compound; space group; case; functional; remark; result; lab value
KNb7O9; P4/mmm; -; r²SCAN; -; "ρ_calc 6.37 g/cm3; energy relative to the most stable decomposition products -8 meV/atom; atomisation energy per atom 6.60 eV/atom; density of states at the Fermi level 0.21 per eV per atom"; -
HfNbCS; P-3m1; -; r²SCAN; -; heat of formation -1.27 eV/atom; -
V7Sn; I4/mmm; -; r²SCAN; -; "principal EFG component Vzz at the Sn site 3.28 ×10²¹ V/m²; tin electric field gradient (EFG) asymmetry parameter 0.14"; -
C5H3CuIN3S; P21/c; -; r²SCAN+rVV10 shifted to the HSE06 gap; -; "computed energy difference ΔE (absorption onset minus band gap) 0.13 eV; direct absorption onset at α = 10 μm⁻¹ 3.97 eV; direct absorption coefficient at 589 nm 0.00 per μm; theoretical maximum power conversion efficiency of a 0.5 μm thick solar cell from direct absorption 10.9 %"; -
PbBi2NpO8; Cmmm; -; HSE; -; largest absolute integrated magnetization in any O atomic sphere 0.26 Bohr magnetons; -
FeAlGe; I4mm; -; GGA-PBEsol; -; "DOS within ~0.2 eV of EF 0.279 states/eV per atom; Fermi velocity averaged over the Fermi surface 4.193 10⁵ m/s; spin polarisation near the Fermi level 54.09 %; shear modulus (VRH average) 83.97 GPa; aggregate Young's modulus Y (VRH) 212.9 GPa; maximum spin magnetic moment on a single atom 1.126 Bohr magnetons"; -
Li2Ge4O9; Pca21; -; r²SCAN shifted to the HSE06 gap; -; "direct absorption onset at α = 1 μm⁻¹ 5.24 eV; computed energy difference ΔE (absorption onset minus band gap) 0.35 eV; direct absorption onset at α = 10 μm⁻¹ 6.20 eV; direct absorption coefficient at 589 nm 0.00 per μm; theoretical maximum power conversion efficiency of a 0.5 μm thick solar cell from direct absorption 0.0 %"; -
Cu2ZrTe3; Imm2; -; PET-OMat-S (machine-learned potential); -; heat of formation -0.30 eV/atom; -
Rb2MnVF6; Fm-3m; -; r²SCAN+U shifted to the HSE06 gap; -; "direct absorption onset at α = 10 μm⁻¹ 4.60 eV; direct absorption coefficient at 589 nm 0.00 per μm; theoretical maximum power conversion efficiency of a 0.5 μm thick solar cell from direct absorption 0.0 %"; -
CaSn4Te5; Immm; -; HSE06 + spin-orbit coupling; -; "thermopower S (undoped, a direction, 300 K) 235 μV/K; thermopower S (undoped, a direction, 600 K) 188 μV/K; thermopower S (undoped, a direction, 900 K) 155 μV/K; intrinsic b-axis thermopower at room temperature 80 μV/K; intrinsic b-axis thermopower at 600 K -4 μV/K; intrinsic b-axis thermopower at 900 K -5 μV/K"; -
Na2Mg3(SO4)3(OH)2·4H2O; Cmc21; -; r²SCAN; -; "H 1s orbital occupancy per atom 0.3; occupied H 1s band centre relative to the VBM -6.47 eV; S 3p orbital occupancy per atom 1.2; occupied S 3p band centre relative to the VBM -5.95 eV; O 2p orbital occupancy per atom 5.0; occupied O 2p band centre relative to the VBM -2.86 eV"; -
(011)-oriented Zr3Mn4Ge4 surface; Immm; -; r²SCAN; -; work function 3.39 eV; -
K2PbBi2O6; C2/m; -; r²SCAN; -; "electron DOS effective mass 0.77 mₑ; Nc at room temperature 1.7e+19 per cm³; splitting between the lowest and second-lowest conduction bands 0.58 eV; hole effective mass 3.3 mₑ; valence-band density-of-states effective mass 6.9 mₑ; valence-band effective DOS at room temperature 4.5e+20 per cm³"; -
K3AlP2; P-1; P_i defect, at the chemical potential limit most favorable to the defect; r²SCAN+rVV10 with HSE06 band edges; further charges may be stable; "ΔEf(q = +1) with the Fermi energy at the VBM 0.98 eV; ΔEf(q = 0) with the Fermi energy at the VBM 0.38 eV; ΔEf(q = -1) with the Fermi energy at the VBM 1.17 eV; ΔEf(q = -2) with the Fermi energy at the VBM 3.46 eV; ΔEf(q = -3) with the Fermi energy at the VBM 4.50 eV"; -
Rb3NiH5; P4/mbm; -; r²SCAN; -; "atomisation energy per atom 2.31 eV/atom; ρ_calc 3.11 g/cm3"; -
KTe; Pbam; -; HSE; -; atomic volume 36.7 Å^3/atom; KTe (P63/mmc): volume 42.70 Å³/atom (diffraction)
InAl2NAs2; Cm; external pressure of 4 GPa; r²SCAN; -; lowest zone-centre optic mode frequency (negative when imaginary) 67.02 cm-1; -
Ca2Co2Si2C; C2/m; -; r²SCAN; -; density of electronic states at εF 0.39 per eV per atom; -
RhSb2; P21/c; -; the study of doping limits (r²SCAN, against HSE06's band edges); -; "E_CBM − E_pin for n-type doping -1.23 eV; Fermi-level limit for hole doping, measured upward from the top of the valence band -0.86 eV"; -
CeYBr5; P21/m; -; r²SCAN+rVV10; -; "energy above hull (E_hull) 0.0 meV/atom; atomisation energy per atom 4.40 eV/atom; ρ_calc 4.97 g/cm3"; -
Y2BeO4; Pnma; -; Boltzmann equation in the hybrid HSE06; -; "coherence fraction κC/κL at room temperature (HSE06, BTE) 12.74 %; ratio of the largest to the smallest principal lattice thermal conductivity at room temperature calculated with the HSE06 hybrid functional 1.46; smallest principal value of the lattice thermal conductivity tensor at room temperature (HSE06) 3.58 W/(m·K); mean phonon Γ/ω (HSE06, 300 K) 4.2 %; direction-averaged lattice thermal conductivity κ_lat at room temperature from the HSE06 phonon BTE 4.15 W/(m·K)"; -
CaGa3Al4; P4/mmm; -; r²SCAN; -; "magnitude of e²qQ/h at the Al site 4.15 MHz; Al NQR frequency ν_NQR (highest line) 1.19 MHz"; -
Fe5AlS8; F-43m; -; GGA-PBEsol; -; "G 51 GPa; Young's modulus 136 GPa"; -
Rb2InGaAs2H2; P3m1; 2/2 SL; r²SCAN; -; heat of formation -0.46 eV/atom; -
Zr(0001) on HfSiO4(100) (zircon structure); -; -; r²SCAN+rVV10; -; interfacial separation 1.78 Å; -
C20H14MnO10; P-1; -; r²SCAN+rVV10; -; "C45 5.2 GPa; C46 -1.6 GPa; C56 -3.8 GPa"; -
M-type GdTaO4; -; -; GGA-PBEsol; -; highest polar longitudinal optical phonon frequency 810 cm-1; -
AgCr(SeO3)2; Pna21; -; r²SCAN+U; -; "energy above hull (E_hull) 0.0 meV/atom; ρ_calc 4.99 g/cm3"; -
Pd8Sb; I4/mmm; -; r²SCAN; -; N(EF) including spin-orbit coupling 0.98 per eV per atom; -
Rh5Ir4Pt; P4/mmm; -; r²SCAN; -; "volume-specific absorption cross-section σ_abs/V of a small sphere in H₂O (400–700 nm) 6.6 μm²/μm³; volume-specific absorption cross-section σ_abs/V of a small sphere in H₂O (700–1350 nm) 1.6 μm²/μm³"; -
Ba5As2OS; Cmc21; -; r²SCAN+rVV10; -; "effective electron mass in the a direction 0.23 mₑ; effective mass of electrons along the crystallographic c axis 0.31 mₑ; electron effective mass along b 2.7 mₑ"; -
CsInNpCl6; P312; -; r²SCAN+rVV10; -; "electron DOS effective mass 16 mₑ; Nc at room temperature 1.5e+21 per cm³; CB1–CB2 separation within the CBM spin channel 0.00 eV; energy separation to the opposite-spin conduction band minimum 0.51 eV; hole effective mass 4.3 mₑ; valence-band density-of-states effective mass 2.2 mₑ"; -